Formation energy, by material and method

spinel ZnFe2O4 (Fd-3m). Calculations give -1.338 eV/atom with DFT (PBEsol), -1.7 eV/atom with HSE06 hybrid DFT, -1.534 eV/atom with vdW-DF2, -1.643 eV/atom with r2SCAN meta-GGA and -1.254 eV/atom with DFT (PBE). In the lab it is -1169.4 kJ/mol, or -1.7314 eV/atom (formation enthalpy).

C15 YIr2 (Fd-3m). Calculations give -0.804 eV/atom with DFT (PBE), -0.882 eV/atom with PBE0, -0.815 eV/atom with DFT-LDA, -0.789 eV/atom with DFT (PBEsol) and -0.872 eV/atom with r2SCAN meta-GGA. Measurements give -178 kJ/mol, or -0.616 eV per atom (formation enthalpy, by direct-synthesis calorimetry) and -178.2 kJ/mol, or -0.6156 eV/atom (formation enthalpy, powder, direct synthesis calorimetry at 1473 K).

B6P (R-3m). Calculations give -0.326 eV/atom with HSE06 hybrid DFT, -0.326 eV/atom with r2SCAN meta-GGA, -0.29 eV/atom with DFT (PBEsol), -0.305 eV/atom with DFT-LDA and -0.296 eV/atom with DFT (PBE). Measurements give -129.7 kJ/mol, or -0.19204 eV/atom (formation enthalpy, 298 K, from white phosphorus; uncertainty up to 25 kcal/mol; assumed Debye temperature used, vapour equilibrium).

vacancy-ordered double perovskite Rb2PbCl6 (Fm-3m). Calculations give -1.398 eV/atom with HSE06 hybrid DFT and -1.346 eV/atom with DFT (PBE). Measurements give -1293 kJ/mol, or -1.489 eV/atom (formation enthalpy, single crystal, 298 K).

SrSO4 (Pnma). Calculations give -2.381 eV/atom with r2SCAN meta-GGA. Experiment gives -1450 kJ/mol, or -2.51 eV per atom (formation enthalpy, at 298 K), -1453.2 kJ/mol, or -2.5102 eV/atom (formation enthalpy, celestite, 298 K) and -1453.1 kJ/mol, or -2.5101 eV/atom (formation enthalpy, 298 K).

K2Cr2O7 (P-1). Calculations give -2.03 eV/atom with r2SCAN meta-GGA. In the lab it is -488.5 kcal/mol, or -1.926 eV/atom (formation enthalpy, 291 K), -2033 kJ/mol, or -1.916 eV/atom (formation enthalpy, α, 298.15 K), -2061.5 kJ/mol, or -1.9424 eV/atom (formation enthalpy, 298.15 K) and -500.9 kcal/mol, or -1.975 eV/atom (formation enthalpy, single crystal).

Sr(OH)2 (Pnma). Calculations give -1.893 eV/atom with HSE06 hybrid DFT, -1.911 eV/atom with DFT (PBEsol), -2.121 eV/atom with DFT-LDA, -1.973 eV/atom with r2SCAN meta-GGA and -1.836 eV/atom with DFT (PBE). In the lab it is -959 kJ/mol, or -1.988 eV/atom (formation enthalpy, 298 K).

PuNi3-type GdFe3 (R-3m). Calculations give -0.006 eV/atom with r2SCAN meta-GGA and -0.062 eV/atom with DFT (PBE). Measurements give -37.2 kJ/mol, or -0.0964 eV per atom (formation enthalpy, at 298 K, by solution calorimetry) and -37.2 kJ/mol, or -0.09639 eV/atom (formation enthalpy, 298 K, solution calorimetry in molten Al).